Calculated properties

γ-manganese tetraphosphide / r2SCAN meta-GGA / average Bader charge of Mn: 0.56 e / average Bader charge of P: -0.14 e
AlTa4C2As (P-6m2) / r2SCAN meta-GGA / D(E_F) with spin-orbit interaction: 0.34 per eV per atom
In3IrSr (P21/m), 193Ir Mössbauer parameters / r2SCAN meta-GGA / chemical isomer shift of Ir relative to iridium metal: -0.04 mm/s
Pd2SrO4 (I41/a) / r2SCAN meta-GGA / magnetic transition temperature (MFA): 535 K / θ_CW: 535 K / width of the magnon spectrum: 443 meV
strontium metavanadate (Pnma) / HSE06 hybrid DFT / calculated E_g: 4.5 eV
Pt2Fe5 (C2/m), double counting: fixed, bands: r2scan, kelvin: 600 / r2SCAN+DMFT at 600 K with a fixed double counting, paramagnetic / DMFT gap in the paramagnetic phase: 0.0 eV / maximum persistent local magnetic moment along one axis in the paramagnetic state (DMFT): 2.38 μ_B / largest unscreened (instantaneous) local moment along one axis within DMFT: 2.67 μ_B
In3Se2 (Fdd2) / r2SCAN+rVV10 / C44: 13.3 GPa / C55: 4.7 GPa / C66: 25.7 GPa
SnMnAg2S4 (I-4) / r2SCAN meta-GGA / band gap pressure coefficient: 10.2 meV/GPa / calculated band-gap deformation potential dE_g/d ln V: -0.59 eV / calculated logarithmic volume derivative of the minimum direct bandgap: -0.59 eV / logarithmic derivative of the magnetic moment with respect to volume: 0.08 / bulk modulus −V(∂P/∂V): 57.6 GPa
Ti2Si2O7 (C2/m) / r2SCANh / volume: 11 Å³ per atom
titanium disulfide (I41/amd) / r2SCAN meta-GGA / volume: 20 Å³ per atom; vs measured: TiS2 (C2/m): volume 39.12 Å³/atom (diffraction)
CrCoRh (Cmcm) / r2SCAN meta-GGA / zz component of the Cr electric-field-gradient tensor in its principal axis system: 0.79 ×10²¹ V/m² / Cr quadrupolar asymmetry parameter η_Q: 0.94 / absolute value of the nuclear quadrupole coupling constant of chromium: 2.88 MHz / max. NQR freq. (Cr): 1.64 MHz / zz component of the Co electric-field-gradient tensor in its principal axis system: 1.46 ×10²¹ V/m² / Co quadrupolar asymmetry parameter η_Q: 0.32
UZnBa2O6 (Fm-3m) / r2SCAN meta-GGA / position of the strongest infrared absorption band: 552 cm-1 / integrated molar absorption coefficient of the strongest IR band: 4071 km/mol / total infrared absorption intensity: 8011 km/mol / frequency of the highest polar LO mode: 665 cm-1